Calculated properties

CsB3O5 in P212121 | r2SCANh | theoretical band gap 7.00 eV [experimental value: optical gap 7.42 eV (absorption edge)]
ordered Cd0.25Hg0.75O in Pm-3m, No. 221 | hybrid DFT (HSE06) | volume 14.0 Å³ per atom
SrCuSb in P63/mmc, No. 194 | HSE06 with spin–orbit coupling | hole mass in the heaviest direction 0.53 m_e | hole density of states mass 0.16 m_e | effective density of valence states at 300 K 1.6e+18 per cm³
AuSnBi in F-43m, No. 216 | DFT (PBEsol) (remark: without LO-TO splitting) | top optical phonon 95 cm⁻¹
quadruple perovskite GdCu3Mn4O12 | r2SCAN+U | field gradient's asymmetry (Mn) 0.00 | quadrupole coupling size (Mn) 9.04 MHz | highest NQR line (Mn) 2.71 MHz | field gradient Vzz (O) -8.06 ×10²¹ V/m² | field gradient's asymmetry (O) 0.89 | quadrupole coupling size (O) 4.99 MHz
Mo3Si4C7 in R3m, No. 160, at a pressure of 7.5 GPa | DFT (r2SCAN) | lattice constant a 3.070 Å | lattice constant c 56.72 Å | density 5.213 g/cm³ | mean distance to the nearest neighbour 1.896 Å
Ba3Pd2O7 in I4/mmm | DFT (r2SCAN) | elastic constant (C11) 204 GPa | elastic constant (C12) 85.5 GPa | elastic constant (C13) 64.8 GPa | elastic constant (C33) 214 GPa | elastic constant (C44) 46.5 GPa | elastic constant (C66) 65.1 GPa
a-Zr–Al–O (18.2 at.% Zr, 18.2 at.% Al and 63.6 at.% O), In on the Al site, mean of the individual site values | DFT (r2SCAN) (remark: the same calculation in HSE06 failed its lab check; a learned potential made the glass) | transition level above valence band (+1/0) 0.13 eV | transition level above valence band (0/-1) 3.92 eV | transition level above valence band (-1/-2) 3.09 eV | transition level above valence band (0/-2) 3.51 eV
CuSe2O5 in C2/c, No. 15 | r2SCAN+rVV10 | volume 13.5 Å³ per atom [experimental value: volume 13.97 Å³/atom (292 K, diffraction)]
ordered Mg0.625Zn0.375Se2 in R-3, No. 148 | DFT (r2SCAN) | theoretical least direct gap 1.85 eV
BaAg2SiSe4 in I222 | HSE06 with spin–orbit coupling | undoped conductivity over relaxation time (a, 600 K) 2e-05 ×10¹⁸ per Ω m s | undoped conductivity over relaxation time (a, 900 K) 0.0020 ×10¹⁸ per Ω m s | undoped conductivity over relaxation time (b, 600 K) 1.5e-05 ×10¹⁸ per Ω m s | undoped conductivity over relaxation time (b, 900 K) 0.0015 ×10¹⁸ per Ω m s | undoped conductivity over relaxation time (c, 600 K) 9.5e-06 ×10¹⁸ per Ω m s | undoped conductivity over relaxation time (c, 900 K) 0.00098 ×10¹⁸ per Ω m s
Al2Si4O10(O2) in P-1, No. 2, electrons in the conduction band | HSE06 with spin–orbit coupling (remark: The electrons are so heavy that they may hop rather than move in bands, which the calculation assumes) | highest power factor over relaxation time (300 K) 3.5 ×10¹⁰ W/(m K² s) | highest power factor over relaxation time (600 K) 3.2 ×10¹⁰ W/(m K² s) | highest power factor over relaxation time (900 K) 2.4 ×10¹⁰ W/(m K² s)
MnPd15PS15 in P1, No. 1 | DFT (r2SCAN) | bulk modulus 119 GPa
Cm AlGa3N4(010) [wurtzite (11-20)]/F-43m ZnSe(110) | r2SCAN+rVV10 with HSE06 band edges | valence offset (film less substrate) -0.580 eV | conduction offset (film less substrate) 0.811 eV
YMn2PN in Cmcm | DFT (r2SCAN) | log moment slope with log volume 1.28 | hydrostatic bulk modulus 113 GPa
HfZrRh2As2 in P-4m2 | PET-OMat-S (machine-learned potential) | lowest optical phonon at the zone centre (negative if imaginary) 119.2 cm⁻¹
Mg3NbPd12 in P4/mmm | DFT (r2SCAN) | nearest neighbours (Nb–Pd) 2.74 Å | nearest neighbours (Pd–Pd) 2.74 Å | nearest neighbours (Mg–Pd) 2.76 Å
SrIrB in Cmce | DFT (r2SCAN) | plasma frequency 2.50 eV | rms Fermi velocity 4.17 ×10⁵ m/s | resistivity times mean free path 36.9 ×10⁻¹⁶ Ω m² | lowest plasma frequency 1.29 eV | highest plasma frequency 2.94 eV | resistivity times mean free path along best axis 27.9 ×10⁻¹⁶ Ω m²
TaNi6Al in P4/mmm, No. 123 | DFT (r2SCAN) | interband ε2 (3 eV) 18 | interband ε2 (5 eV) 8.3
ZnSe, Se monovacancy | DFT (r2SCAN) (remark: at or just beyond a band edge in HSE06) | transition level above valence band (0/-2) 1.94 eV
K2Sc2TiS6 in C2/m, No. 12 | DFT (r2SCAN) | electrons per atom (filled shells, K 3p) 6.0 | band centre from the valence band top (filled shells, K 3p) -13.48 eV | electrons per atom (filled shells, Sc 3d) 1.6 | electrons per atom (filled shells, Ti 3d) 2.5 | electrons per atom (filled shells, S 3p) 4.9 | band centre from the valence band top (filled shells, S 3p) -2.16 eV
CrB-type ScSi in Cmcm, No. 63 | DFT (r2SCAN) | thermal expansion at 300 K (a) 8.1 ppm/K | thermal expansion at 300 K (b) 9.6 ppm/K | thermal expansion at 300 K (c) 10.4 ppm/K [experimental value: linear thermal expansion coefficient 9.4 10⁻⁶/K (293 to 853 K)]
LiCd2InTe4 in I-4, No. 82 | hybrid DFT (HSE06) | net moment 0.00 μB per atom
NaAs4O6Br in Pnma, No. 62 | DFT (r2SCAN) | r2SCAN gap without the coupling 3.61 eV